Computed values

formula, symmetry, case, theory, remark, result, expt.
FeSb3(PO4)6, R3, -, r2SCAN+U shifted to the HSE06 gap, -, "n(E ⊥ c) at 589 nm 1.68; n (E ∥ c, λ = 589 nm) 1.67", -
Cu2InGaS4, I-42m, -, r2SCAN meta-GGA, -, ΔEf -0.68 eV per atom, -
ZrAu6Al, C2/m, -, r2SCAN meta-GGA, -, absolute value of eQV_zz/h at the aluminum nucleus 4.95 MHz; highest zero-field quadrupole resonance frequency of the Al nuclei 1.42 MHz, -
Li3Mg5PbBi3, R3m, -, r2SCAN+rVV10, -, computed energy band gap 0.65 eV, -
ScCuSe2, R-3m, -, HISS, -, volume 25.2 Å³ per atom, -
Ca6AgIn2(1 1 0) slab, P42/mnm, -, r2SCAN meta-GGA, -, work function φ 3.12 eV, -
SrLaCuOsO6, P1, -, r2SCAN meta-GGA, -, separation of the two highest valence bands in the VBM spin channel 0.08 eV, -
CaAg2SiSe4, I-42m, -, SevenNet-0 (machine-learned potential), without LO-TO splitting, highest-frequency Γ mode without LO–TO splitting 370 cm-1, -
Ru2As3, C2/m, -, r2SCAN meta-GGA, -, imaginary part of the dielectric constant due to interband transitions at 0.5 eV 17; imaginary part of the dielectric constant due to interband transitions at 0.75 eV 19; imaginary part of the dielectric constant due to interband transitions at 1 eV 17; imaginary part of the dielectric constant due to interband transitions at 1.25 eV 18; imaginary part of the dielectric constant due to interband transitions at 1.5 eV 21; imaginary part of the dielectric constant due to interband transitions at 2 eV 20, -
B49C6N27Si18 glass (density 2.467 g/cm³), -, -, r2SCAN+rVV10, a learned potential made the glass; this method failed its lab check; its conductivities tend to be low, κAF(300 K) 1.20 W/m-K; thermal diffusivity α at 300 K 0.559 mm²/s, -
Fe5Al2, R-3m, -, r2SCAN meta-GGA, -, volume-normalized absorption cross section of a small nanosphere in water (400–700 nm) 18 μm²/μm³; volume-normalized absorption cross section of a small nanosphere in water (700–1350 nm) 6.4 μm²/μm³, -
ordered Sn0.5Ge2.5C, R3m, +0.75% biaxial strain parallel to (0001), r2SCAN meta-GGA, -, length of lattice vector a 3.761 Å; c-axis length 37.20 Å; calculated density 5.531 g/cm3; nearest-neighbor distance averaged over all atoms 2.138 Å; smallest first-neighbour distance of carbon 1.526 Å; longest C–neighbour distance in the first coordination sphere 1.526 Å, -
amorphous Si66Ca21Y13 oxynitride with 29% N, -, -, r2SCAN+rVV10, a learned potential made the glass, mass density (ρ) 3.133 g/cm3; Young's modulus E 104 GPa; average cation coordination 4.77; avg. bond length 1.999 Å; E_form -2.60 eV per atom, -
YTiTaIr2, I-4m2, -, r2SCAN meta-GGA, -, Y 4d orbital occupancy per atom 1.9; occupied Y 4d band center relative to the Fermi level -2.38 eV; Ti 3d orbital occupancy per atom 2.8; occupied Ti 3d band center relative to the Fermi level -2.34 eV; Ta 5d orbital occupancy per atom 4.0; occupied Ta 5d band center relative to the Fermi level -2.83 eV, -
Y2MoO6, I41/acd, -, r2SCAN meta-GGA, -, B/G 2.78; longitudinal elastic wave velocity (vl) 5.87 km s⁻¹; vt 2.89 km s⁻¹; average speed of sound 3.25 km s⁻¹; θ_Debye 413 K; minimum phonon thermal conductivity 1.2 W/m-K, -
Y4C2SbP, P-6m2, -, r2SCAN+rVV10, -, volume 20.8 Å³ per atom, -
Ga8Ge, Fmmm, -, r2SCAN meta-GGA, -, real part of the relative permittivity at 633 nm -46; imaginary part of the relative permittivity at 633 nm 25, -
TmCuSn, P63/mmc, -, r2SCAN meta-GGA, -, Tm 5d orbital occupancy per atom 2.2; occupied Tm 5d band center relative to the Fermi level -2.60 eV; Cu 3d orbital occupancy per atom 9.7; occupied Cu 3d band center relative to the Fermi level -3.31 eV; Sn 5s orbital occupancy per atom 1.3; occupied Sn 5s band center relative to the Fermi level -8.11 eV, -
B2O3-GeO2-SiO2-ZnO glass (molar ratio 40.8:25.4:25.4:8.5), -, -, r2SCAN+rVV10, a learned potential made the glass; the cells have voids; this method failed its lab check; its conductivities tend to be low, "thermal conductivity (Allen-Feldman, 600 K) 0.613 W/m-K", -
X2-yttrium oxyorthosilicate, C2/c, -, r2SCAN meta-GGA, -, volume 13.4 Å³ per atom, volume 13.32 Å³/atom (diffraction)
C18H10F8, P-1, -, HSE06 hybrid DFT, -, computed energy band gap 2.72 eV, -
Ag(AsF6)F, Pnma, -, r2SCAN meta-GGA, has imaginary modes, largest phonon frequency in the Brillouin zone 753 cm-1; highest longitudinal-optic mode frequency at the Brillouin zone centre 753 cm-1, -
NaTlW2O8, P2/c, -, HSE06 hybrid DFT, -, computed energy band gap 3.91 eV, -
Ca4MgIr, C2/c, -, r2SCAN meta-GGA, elastically unstable, second-order elastic constant C11 46.7 GPa; second-order elastic constant C12 12.6 GPa; second-order elastic constant C13 15.3 GPa; second-order elastic constant C22 41.4 GPa; second-order elastic constant C23 15.6 GPa; second-order elastic constant C33 49.0 GPa, -